Computed values

| crystal | space group | theory | remark | result | expt. |
|---|---|---|---|---|---|
| monoclinic Ca1 F8 Tl2 | C2/m | r2SCAN | - | energy above hull 31 meV/atom; cohesive energy 3.79 eV/atom; density 5.86 g/cm³; formation energy with spin-orbit coupling -2.561 eV/atom | - |
| monoclinic Cl5 Fe1 Li1 Tl1 | C2/c | r2SCAN+U+rVV10 | - | energy above hull 44 meV/atom; density 3.52 g/cm³; formation energy with spin-orbit coupling -1.287 eV/atom | - |
| rhombohedral Co1 H6 Nd1 | R-3m | r2SCAN | 4f levels left out | energy above hull 0.0 meV/atom; density 5.43 g/cm³ | - |
| alpha-CsReO4 | I41/amd | r2SCAN | - | energy above hull 10 meV/atom; cohesive energy 5.31 eV/atom; density 4.94 g/cm³; formation energy with spin-orbit coupling -2.035 eV/atom | CsReO4 (Pnma): formation enthalpy -1104 kJ/mol (evaluated thermochemical data); CsReO4 (orthorhombic H0_4, Pnma): density 4.99 g/cm³ |
| NaV3(SO4)2(OH)6 | R-3m | r2SCAN+U | - | energy above hull 0.0 meV/atom; density 3.03 g/cm³ | - |
| orthorhombic Mn2 O5 Sm1 | Pbam | r2SCAN+U | 4f levels left out | energy above hull 0.0 meV/atom; density 6.22 g/cm³; net moment without 4f moments 0.00 μB per formula unit | density 6.25 g/cm³ (X-ray) |
| TlBiI4 | C2/c | r2SCAN+rVV10 | - | energy above hull 38 meV/atom; cohesive energy 2.34 eV/atom; density 5.77 g/cm³; formation energy with spin-orbit coupling -0.472 eV/atom | - |
| triclinic C10H11NTe | P-1 | r2SCAN+rVV10 | - | energy above hull 292 meV/atom; cohesive energy 4.67 eV/atom; density 1.90 g/cm³; formation energy with spin-orbit coupling 0.117 eV/atom | - |